## α-quartz GeO2 (P3121), +3% biaxial strain in the (0001) plane, other dimensions held
r2SCAN+D3(BJ) results
total (electronic + ionic) dielectric constant: 5.8
experimental value: unstrained GeO2 (P42/mnm): static permittivity 14.5 (single crystal, in the basal plane, infrared reflectance)

## Sc6Cu5Al (Cmmm, No. 65)
r2SCAN results
ρλ product along the least favorable axis: 15.2 ×10⁻¹⁶ Ω m²

## Ag2TeSe2S (Cc)
r2SCAN and r2SCAN+rVV10 results
electronic contribution to the dielectric constant: 13.4
ionic dielectric constant: 7.67
index of refraction: 3.66
birefringence Δn: 0.244
optical reflectivity at photon energies below E_g: 0.326
electronic polarizability α_e: 27.3 Å³ per formula unit

## cinnabar (HgS) (P3221, No. 154)
r2SCAN results
remark: without LO-TO splitting
highest-frequency Γ mode without LO–TO splitting: 344 cm^-1
experimental value: highest zone-centre phonon 342 cm⁻¹ (Raman and infrared spectroscopy)